[experimental] K4Nb6O17 (Pna21, 108 atoms per cell, diffraction): unit-cell volume = 1680 Å³
[experimental] CuH3C3N2 (P21/c, 36 atoms per cell, 120 K, diffraction): unit-cell volume = 479.4 Å³
[experimental] K2MnSe2 (Ibam, Z = 4, diffraction): unit-cell volume = 608.8 Å³
[experimental] EuRh2Si2 (I4/mmm, 10 atoms per cell, 10 K, synchrotron powder diffraction): unit-cell volume = 170 Å³
[experimental] HfC (Fm-3m, 8 atoms per cell): unit-cell volume = 99.9 Å³
[experimental] CrCl3 (P3212, Z = 6, diffraction): unit-cell volume = 542.4 Å³
[experimental] ThAs8O18 (C2/c, Z = 4, 293 K, diffraction): unit-cell volume = 1623 Å³
[experimental] C8H5F3N2O (P-1, 38 atoms per cell, 295 K, diffraction): unit-cell volume = 415.7 Å³
[experimental] RhAl (CsCl type, Pm-3m, Z = 1): unit-cell volume = 26.73 Å³
[experimental] Tl2KMoF6 (Fm-3m, 40 atoms per cell, powder, X-ray diffraction): unit-cell volume = 721.7 Å³
[experimental] UAs2 (Cu2Sb type, P4/nmm, Z = 2): unit-cell volume = 127.7 Å³
[experimental] RbCu2H2C3N3O (P21/c, 48 atoms per cell, diffraction): unit-cell volume = 751.3 Å³
[experimental] Ba3InS4Cl (I4/mcm, 36 atoms per cell, 296 K, diffraction): unit-cell volume = 1005 Å³
[experimental] La2O3 (cubic, Ia-3, Z = 16, powder, 298 K, minority phase in V-Fe-Ti-Cr-La alloy, 5 at% La, XRD Rietveld refinement): unit-cell volume = 1446 Å³
[experimental] Ag (fcc, Fm-3m, 4 atoms per cell): unit-cell volume = 68.17 Å³
[experimental] GdFeSb3 (Pbcm, 40 atoms per cell, 298 K, diffraction): unit-cell volume = 922.9 Å³
[experimental] CuBiTeO (P4/nmm, 8 atoms per cell, polycrystal, X-ray diffraction): unit-cell volume = 154.9 Å³
[experimental] KSrPO4 (Pnma, Z = 4, powder XRD): unit-cell volume = 392.3 Å³
[experimental] MoRh2O6 (P42/mnm, Z = 2, diffraction): unit-cell volume = 192.3 Å³
[experimental] NiAs (NiAs type, P63/mmc, 4 atoms per cell): unit-cell volume = 57.2 Å³
[experimental] Li2Nd2Ge3 (Cmcm, 28 atoms per cell, 200 K, diffraction): unit-cell volume = 568.5 Å³
[experimental] NaErO2 (R-3m, hexagonal axes, Z = 3, diffraction): unit-cell volume = 164.6 Å³
[experimental] C14H14CoN2O8 (P-1, Z = 1, 293 K, diffraction): unit-cell volume = 362.1 Å³
[experimental] SrSnAu (Pnma, 36 atoms per cell, diffraction): unit-cell volume = 932.6 Å³
[experimental] EuAl2Si2 (P-3m1, Z = 1, powder, X-ray diffraction): unit-cell volume = 109.9 Å³
[experimental] NaH4IO2 (P-1, Z = 2, 100 K, diffraction): unit-cell volume = 243 Å³
[experimental] Yb5Co4Si14 (P21/c, 46 atoms per cell, diffraction): unit-cell volume = 720.2 Å³
[experimental] PbBr2 (Pnma, 12 atoms per cell, diffraction): unit-cell volume = 364.1 Å³
[experimental] Cs2NaCeCl6 (cubic elpasolite, Fm-3m, Z = 4, 300 K): unit-cell volume = 1311 Å³
[experimental] YV4(CuO4)3 (Im-3, 40 atoms per cell, polycrystal): unit-cell volume = 387.1 Å³
[experimental] Co2TiAl (L2_1, Fm-3m, Z = 4): unit-cell volume = 200 Å³
[experimental] KCr(SO4)2 (P-3, 12 atoms per cell, 298 K, neutron powder diffraction): unit-cell volume = 157.7 Å³